[r2SCAN+rVV10] Ga₂GeSb [I4/mmm, No. 139]: formation enthalpy = 0.20 eV/atom
[MACE-MPA-0 (machine-learned potential)] Pd₃Te₈ [R3̄, No. 148]: formation enthalpy = -0.29 eV/atom
[r²SCAN] Ba3In2Bi3Sb [Cm]: formation enthalpy = -0.84 eV/atom
[r²SCAN] CsHg₂N₂O₆ [P1̄, No. 2]: formation enthalpy = -0.61 eV/atom
[revTPSS] Bi₂SrZn [I4/mmm, No. 139]: formation enthalpy = -0.46 eV/atom
[GGA-PBEsol] MoNb₆Pd [I4/mmm, No. 139]: formation enthalpy = -0.09 eV/atom
[r2SCAN+rVV10] RbSSe₂Sn [P1̄, No. 2]: formation enthalpy = -0.81 eV/atom
[MS0] Br₆MoRb [R3̄m, No. 166] (remark: doubtful: it includes the strain energy of another functional's geometry): formation enthalpy = -0.92 eV/atom
[r2SCAN+rVV10] C₄H₁₇N₂O₁₂P₃Zn₂ [Pc, No. 7]: formation enthalpy = -1.14 eV/atom
[GGA-PBEsol] Mg2ZnS3 [P-3m1]: formation enthalpy = -1.16 eV/atom
[DFT-LDA] C₂Sc₃ [P3̄m1, No. 164]: formation enthalpy = -0.51 eV/atom
[r2SCAN+D3] Cu₃KS₂ [C2/m, No. 12]: formation enthalpy = -0.57 eV/atom
[r²SCAN] MgInGa6 [P4/mmm]: formation enthalpy = 0.06 eV/atom
[r²SCAN] Hf3Ag2In3 [Immm]: formation enthalpy = -0.16 eV/atom
[r²SCAN] GeInZr₄ [P4/mcc, No. 124]: formation enthalpy = -0.52 eV/atom
[r2SCAN+rVV10] Pr₂S₅Zr [Pnma, No. 62]: formation enthalpy = -2.24 eV/atom
[GGA-PBEsol] Cs₂NaO₉Ta₃ [P3̄m1, No. 164]: formation enthalpy = -2.57 eV/atom
[r²SCAN] Bi₂O₆W [Aea2, No. 41]: formation enthalpy = -1.84 eV/atom; vs experimental value: Bi2O6W (Pca21): formation enthalpy = -1441 kJ/mol (oxide-melt solution calorimetry)
[r²SCAN] BiMnNi [F4̄3m, No. 216]: formation enthalpy = -0.11 eV/atom
[r2SCAN+rVV10] C₂₁H₁₇ClFN₃O₂ [P1, No. 1]: formation enthalpy = -0.13 eV/atom
[PET-MAD-S 1.6 (machine-learned potential)] CdPb2SnTe3S [Pm]: formation enthalpy = -0.47 eV/atom
[r²SCAN] Ir₅RhTi₆ [C2/m, No. 12]: formation enthalpy = -0.92 eV/atom
[r2SCAN+rVV10] LaYTe2 [R3m]: formation enthalpy = -1.66 eV/atom
[HSE] As₂Ba₂Mn₂Te₃Zn₂ [I4̄m2, No. 119]: formation enthalpy = -1.00 eV/atom